{"formula": "BaSb3", "sg": "C2/m", "case": "(001) surface, ending in Ba over Sb", "xc": "r²SCAN+rVV10", "half the trace of the surface stress tensor (tensile positive) [N/m]": -0.1}
{"formula": "Bi₂(SO₄)₃ (bismuth sulfate)", "sg": "R3̄", "xc": "r2SCAN", "effective mass of conduction electrons within the a–b plane [m_e]": 4.4, "conduction-band effective mass along c [m_e]": 5.1}
{"formula": "Y₄AsSe₃", "sg": "I4/mmm", "xc": "r2SCAN", "400–700 nm absorption cross section per volume of a sphere in water in the small-particle limit [μm²/μm³]": 29, "700–1350 nm absorption cross section per volume of a sphere in water in the small-particle limit [μm²/μm³]": 15}
{"formula": "EuCuTeF", "sg": "P4/nmm", "xc": "r2SCAN", "mean atoms-in-molecules (AIM) basin volume for Eu [Å^3]": 19.2, "mean atoms-in-molecules (AIM) basin volume for Cu [Å^3]": 14.8, "mean atoms-in-molecules (AIM) basin volume for Te [Å^3]": 33.4, "mean atoms-in-molecules (AIM) basin volume for F [Å^3]": 13.5}
{"formula": "Na₃Cd₂AuO₆", "sg": "C2/m", "xc": "r²SCAN shifted to the HSE06 gap", "static refractive index n(0)": 2.17, "electronic part of the relative permittivity (εel)": 4.70, "index of refraction at 589 nm": 2.29, "double refraction at long wavelengths": 0.139, "birefringence Δn at 589 nm": 0.174, "Abbe number": 12}
{"formula": "ZrTaSn", "sg": "I4/mmm", "xc": "r2SCAN", "E_f [eV per atom]": -0.40}
{"formula": "TiVAg", "sg": "I4/mmm", "xc": "r2SCAN", "worst-axis ρ0λ [×10⁻¹⁶ Ω m²]": 16.5}
{"formula": "Ag₂CdSiS₄", "sg": "I4̄2m", "xc": "r2SCAN", "Frohlich mass (hole) [m_e]": 1.4, "electron Fröhlich mass [m_e]": 0.22}
{"formula": "PbTi(PO4)2", "sg": "C2/c", "xc": "HSE06", "computed E_gap [eV]": 4.24}
{"formula": "CeV₂Al₂₀", "sg": "Fd3̄m", "xc": "r2SCAN", "intensity reflection coefficient at 450 nm [%]": 61, "intensity reflection coefficient at 550 nm [%]": 61, "intensity reflection coefficient at 633 nm [%]": 69, "intensity reflection coefficient at 650 nm [%]": 70}
{"formula": "Pmmn Cu3Al(100) on P63mc AlN(10-10)", "xc": "r²SCAN+rVV10", "shortest nearest-neighbor distance across the interface [Å]": 1.95, "interfacial dipole [eV]": 0.782}
{"formula": "Rb₂NaTl₃Cl₆", "sg": "C2/m", "xc": "r²SCAN+rVV10 shifted to the HSE06 gap", "static refractive index n(0)": 1.82, "electronic part of the relative permittivity (εel)": 3.32, "index of refraction at 589 nm": 1.87, "double refraction at long wavelengths": 0.007, "birefringence Δn at 589 nm": 0.008, "Abbe number": 26}
{"formula": "Li₂TiN₂", "sg": "P3̄m1", "xc": "PBEsol", "min. optical phonon freq. at Γ (imag. as negative) [cm⁻¹]": 140.4, "one-third of the trace of the high-frequency dielectric tensor": 10.28, "isotropically averaged refractive index n(λ → ∞)": 3.206}
{"formula": "ZrGeTe₄", "sg": "Cmc2₁", "experiment": "highest zone-centre phonon = 240.8 cm⁻¹ (Raman)", "xc": "r²SCAN+rVV10", "remark": "without LO-TO splitting", "maximum zone-center phonon frequency (no LO-TO splitting) [cm⁻¹]": 239}
{"formula": "RbAuBr₄ (rubidium tetrabromoaurate)", "sg": "P2₁/c", "case": "bromine vacancy (VBr), site multiplicity 4, Wyckoff letter e, coordinates 0.46 0.7 0.33", "xc": "r²SCAN+rVV10 with HSE06 band edges", "zero-phonon line (ZPL) for electron capture at q = +1 [eV]": 1.56}
{"formula": "TaNiCo₂", "sg": "P4/mmm", "xc": "PET-OMat-S (machine-learned potential)", "min. optical phonon freq. at Γ (imag. as negative) [cm⁻¹]": 152.5}
{"formula": "NaAgTcCl6", "sg": "P-31c", "xc": "HSE06", "computed E_gap [eV]": 2.76}
{"formula": "scheelite SrWO4", "sg": "I41/a", "case": "holes", "xc": "r²SCAN + SOC", "maximum PF/τ at 300 K [×10¹⁰ W/(m K² s)]": 14, "maximum PF/τ at 600 K [×10¹⁰ W/(m K² s)]": 22, "maximum PF/τ at 900 K [×10¹⁰ W/(m K² s)]": 24}
{"formula": "AgIrS₂", "sg": "P2₁/m", "xc": "r²SCAN + SOC", "valence-band spin splitting [meV]": 0.00, "valence-band spin-splitting strength αv [eV Å]": 0.00, "spin splitting of the conduction band [meV]": 0.00, "SOC-induced spin-splitting parameter α (conduction band) [eV Å]": 0.00}
{"formula": "(110) UCo surface", "sg": "I2₁3", "case": "top layer U, then UCo", "xc": "r2SCAN", "E_surf [J/m2]": 2.02}
{"formula": "Cs₂Rb₂OI₂", "sg": "I4/mmm", "xc": "r²SCAN+rVV10", "E_hull [meV/atom]": 0.0, "cohesive energy (E_coh) [eV per atom]": 2.82, "crystallographic density Dx [g/cm3]": 4.01, "formation energy with SOC [eV per atom]": -1.536}
{"formula": "Pd₂V₃TeS₆", "sg": "P6̄2m", "xc": "r2SCAN", "DOS at the Fermi level (SOC included) [per eV per atom]": 0.52}
{"formula": "(110) Sc₂NiAl surface", "sg": "P4/mmm", "case": "4.5 Å thin film", "xc": "PBEsol+DMFT", "largest persistent d-electron local moment in the paramagnet [μ_B]": 0.049, "instantaneous d-shell moment (maximum over sites) [μ_B]": 1.028, "QP mass enhancement": 1.031}
{"formula": "SrYAuSi₃", "sg": "Fmmm", "xc": "r2SCAN", "computed band gap in the presence of spin-orbit coupling [eV]": 0.00}
{"formula": "MoAl", "sg": "P4/nmm", "xc": "r2SCAN", "intrinsic resistivity at 300 K [μΩ·cm]": 14.6}
{"formula": "TiMoS₂TeSe", "sg": "P3m1", "case": "superlattice with a 1 + 1 repeat", "xc": "r²SCAN+rVV10", "crystallographic density Dx [g/cm3]": 5.446, "mean nearest-neighbour distance [Å]": 2.498, "lattice parameter a [Å]": 3.383, "cell parameter along the c axis [Å]": 12.75, "average distance from Se to its 3 nearest neighbors [Å]": 2.565, "average distance from Te to its 3 nearest neighbors [Å]": 2.718}
{"formula": "K5BiO5", "sg": "C2", "xc": "r2SCAN", "E_f [eV per atom]": -1.38}
{"formula": "NaSrVO4", "sg": "P21/c", "xc": "r²SCAN shifted to the HSE06 gap", "static refractive index n(0)": 1.85, "electronic part of the relative permittivity (εel)": 3.43, "index of refraction at 589 nm": 1.89, "double refraction at long wavelengths": 0.010, "birefringence Δn at 589 nm": 0.011, "Abbe number": 31}
{"formula": "monoclinic potassium chromium trifluoride", "xc": "r²SCAN+U", "E_hull [meV/atom]": 43, "crystallographic density Dx [g/cm3]": 3.38}
{"formula": "(010) VCr₃Mn surface", "sg": "Cmmm", "xc": "r2SCAN", "E_surf [J/m2]": 2.55}
{"formula": "Cd₄BeTe₅", "sg": "I4̄", "case": "holes", "xc": "HSE06 + SOC", "thermoelectric power at 900 K and a carrier density of 1e+18 cm⁻³ [μV/K]": 618, "thermoelectric power at 900 K and a carrier density of 1e+19 cm⁻³ [μV/K]": 421, "thermoelectric power at 900 K and a carrier density of 1e+20 cm⁻³ [μV/K]": 231, "thermoelectric power at 900 K and a carrier density of 1e+21 cm⁻³ [μV/K]": 83}
{"formula": "film of In₄Te₃ (010) on CdZnTe₂ (100) [zincblende (110)]", "xc": "r²SCAN+rVV10 with HSE06 band edges", "valence band offset ΔEv (positive if lower in CdZnTe₂) [eV]": 0.44, "conduction band offset ΔEc (positive if lower in CdZnTe₂) [eV]": -0.62}